DFT results

zabuyelite (Li2CO3) in C2/c by HSE06 → calculated least direct gap 7.34 eV, calculated band gap with spin-orbit coupling 7.20 eV [expt.: optical gap = 7.5 eV (roughly, between 7.1 and 7.6 eV by the onset's assumed shape, at 295 K, by reflection electron energy loss spectroscopy)]